Calculated properties

crystal, symmetry, case, method, remark, result, measured
PtYSi, "Pnma, orthorhombic", spin-unpolarized, DFT (r2SCAN), -, ρ_calc 9.27 g/cm^3; E_coh per atom 6.11 eV/atom; electronic DOS g(EF) 0.41 per eV per atom, -
Nb2ClF7, "Cm, monoclinic", -, r2SCAN+rVV10, -, total magnetic moment per atom 0.00 μB per atom, -
Y7Te8I5, "Imm2, orthorhombic", -, r2SCAN+rVV10, -, mean atomic volume 37.4 Å3/atom, -
Cu, -, -, DFT (PBEsol), -, bulk modulus B 165 GPa, bulk modulus = 140 GPa (cold-drawn)
ZnO, -, (0001)-plane biaxial strain: +1%, DFT (PBEsol), -, elastic stiffness constant C13 106.3 GPa; elastic stiffness constant C33 197.6 GPa; elastic stiffness constant C44 37.16 GPa; strain energy per atom 1.125 meV per atom; mean in-plane normal stress in the tension-positive convention 2.131 GPa; VRH Poisson's ratio 0.369, "unstrained ZnO (P63mc): C13 = 105.1 GPa (single crystal), C33 = 210.9 GPa (single crystal, 300 K), C44 = 42.3 GPa (single crystal); unstrained ZnO (zincite, P63mc): Poisson's ratio = 0.357"
ordered Hf0.75Ti0.25N, "Pm-3m, cubic", -, DFT (r2SCAN), -, ΔEf -1.88 eV/atom, -
NaNbO2, P63/mmc, -, DFT (r2SCAN), -, shear modulus 111.9 GPa; Young's modulus 273 GPa, -
SrLiHS, "P4/nmm, tetragonal", -, DFT (r2SCAN), -, mean atomic volume 17.2 Å3/atom, -
vacancy-ordered double perovskite SnCs2Cl6, -, (001)-plane biaxial strain: +1%, DFT (PBEsol), -, lowest zone-center optical phonon frequency (negative if imaginary) 43.37 cm^-1, -
LaLiSi2O6, "C2/c, monoclinic", -, DFT (r2SCAN), -, ρ_calc 4.18 g/cm^3; E_hull (compound itself excluded from the hull) 64 meV per atom; E_coh per atom 6.32 eV/atom, -
La2RhCuAs2, P-6m2, -, DFT (PBEsol), -, calculated bandgap 0.00 eV, -
SiTeS, I212121, -, DFT (r2SCAN), -, mean atomic volume 28.7 Å3/atom, -
Li3Cr2O5, P-1, -, r2SCAN+U, -, ρ_calc 4.04 g/cm^3; E_hull (compound itself excluded from the hull) 25 meV per atom, -
GaCa2SiC6, "R3m, rhombohedral", -, DFT (r2SCAN), -, mean atomic volume 14.0 Å3/atom, -
BiSbTe3, "P2_1/m, monoclinic", "2D form, 1L", r2SCAN+D3(BJ), -, cleavage energy 0.32 J/m^2, -
Ta2SnNaS4, "R-3m, rhombohedral", "wavelength: 633, thickness: 10", DFT (r2SCAN), -, C*ab 4; fraction of incident solar radiation absorbed by a flat surface 61 %; visible light transmittance of a 10 nm thick film 43 %; bandwidth of hyperbolic dispersion 0.15 eV, -
CdMg2, "I4_1/amd, tetragonal", -, DFT (r2SCAN), -, fraction of incident solar radiation absorbed by a flat surface 12 %; Q_LSP (−ε′/ε″) at 300 nm 4.49; reflectivity at 300 nm 87 %; luminous transmittance in daylight (10 nm film) 21 %, -
MnLiF4, "I4_1md, tetragonal", -, r2SCAN+U, -, ρ_calc 3.43 g/cm^3, -
GaAs, -, under 2 GPa, Tersoff (force field), -, mean atomic volume 22.0 Å3/atom, GaAs (F-43m) at ambient pressure: volume = 22.59 Å³/atom (diffraction)
AlAgMg2Ge2, "P-4m2, tetragonal", -, DFT (PBE), -, mean atomic volume 19.4 Å3/atom, -
BiSb3O4F12, "P1, triclinic", -, HSE06+D3, -, ΔEf -1.86 eV/atom, -
Cu2TaHf, "P-6m2, hexagonal", in the unit cell of TiTaCu2, WC, -, density of states N(E) averaged over approximately EF ± 0.2 eV 0.690 states/eV per atom; mean magnitude of the group velocity on the Fermi surface 3.389 10⁵ m/s, -
BiGaO3, Cm, -, vdW-DF3-opt2, -, mean atomic volume 13.2 Å3/atom, -
10^18.33 cm⁻³ Be-doped GaSb from growth at 500 °C and anion share 0.8, -, -, VASP (PBEsol), "in holes, at the solubility limit", log10 of the doping limit in cm⁻³ 20.32, -
CdBa, "Pm-3m, cubic", -, BLYP, -, mean atomic volume 39.5 Å3/atom, -
PbCu2La2, "P4/mbm, tetragonal", -, DFT (r2SCAN), -, total magnetic moment per atom 0.00 μB per atom, -
hexagonal close-packed Mg, -, "+1.5% (0001) biaxial strain, out-of-plane dimension fixed", DFT (PBEsol), -, calculated bandgap 0.00 eV, "unstrained Mg (hex, P63/mmc): band gap = 0 eV (a metal, no gap)"
Bi2Zn2LiNa, "P-3m1, trigonal", "temperature: 300, doping: 20", DFT (r2SCAN), -, dual-sign Seebeck coefficient at 300 K 0 μV/K, -
BiTeO3F, "P2_1, monoclinic", -, r2SCAN+D4, -, mean atomic volume 15.4 Å3/atom, -
SrWS4, I41/a, -, DFT (PBEsol), -, ΔEf -0.95 eV/atom, -
cubic TiC, -, -, DFT (PBEsol), -, lattice parameter along the a axis 4.293 Å; ρ_calc 5.026 g/cm^3; nearest-neighbor distance averaged over all atoms 2.147 Å; mean separation ⟨d⟩ between carbon and its 6 closest neighbors 2.147 Å, "a = 4.32 Å, density = 4.92 g/cm³ (298 K)"
Ni6FeMn, "P4/mmm, tetragonal", -, MEAM (force field), -, lowest zone-center optical phonon frequency (negative if imaginary) 78.09 cm^-1, -